DFT results

crystal; space group; system; functional; remark; result; experiment
Ta₆W₅Ga; Immm; -; r²SCAN; -; "volume-specific absorption cross-section σ_abs/V of a small sphere in H₂O (400–700 nm) 12 μm²/μm³; volume-specific absorption cross-section σ_abs/V of a small sphere in H₂O (700–1350 nm) 4.1 μm²/μm³"; -
IrRhZnAl; P4̄3m; -; BEEF-vdW; -; cell volume per atom 13.9 Å^3/atom; -
Cd₂Sn₂SbP₃; C2; point defect Li_Cd, under the most favorable growth conditions for the defect; r²SCAN+rVV10 with HSE06 band edges; -; midgap formation energy 0.81 eV; -
CsSc₃F₁₀; Pmma; -; r²SCAN; -; "distance between the nearest scandium and fluorine atoms 2.01 Å; distance between the nearest cesium and fluorine atoms 3.00 Å"; -
Pmmn CrSBr(001) on F-43m InAs(110); -; -; r²SCAN+rVV10 with HSE06 band edges; -; "Ev(CrSBr) - Ev(InAs) -1.07 eV; Ec(CrSBr) - Ec(InAs) 0.37 eV"; -
Cu₃PSe₃S; Pmn2₁; -; r²SCAN; -; "modulus of rigidity 34 GPa; modulus of elasticity 88 GPa"; -
ilmenite-type LiNbO3; R-3; -; r²SCAN; without LO-TO splitting; maximum zone-center phonon frequency (no LO-TO splitting) 790 cm^-1; highest zone-centre phonon 738 cm⁻¹ (powder, Raman scattering)
LiNp₂Cl₁₁; Ibam; -; r²SCAN+rVV10; -; "E above hull 100 meV/atom; cohesion energy 3.65 eV atom⁻¹; calculated density 3.14 g/cm3; formation energy per atom including spin-orbit coupling -1.821 eV atom⁻¹"; -
CoRh₃; Pm3̄m; -; r²SCAN; -; cell volume per atom 13.3 Å^3/atom; -
BiHg₄S₂Cl₅; P2₁; -; r²SCAN+rVV10; -; "me* (DOS) 0.62 mₑ; effective DOS Nc (T = 300 K) 1.2e+19 cm^-3; CB1–CB2 separation 0.22 eV; mh 1.9 mₑ; density-of-states mass md* for holes 2.8 mₑ; NV (300 K) 1.2e+20 cm^-3"; -
ZrCoNi2; P4/mmm; -; r²SCAN; -; "interband ε2 at 3 eV 25; interband ε2 at 5 eV 7.7"; -
Cu₂MgSiO₄; C2/m; -; TM; -; theoretical VBM–CBM gap 1.38 eV; -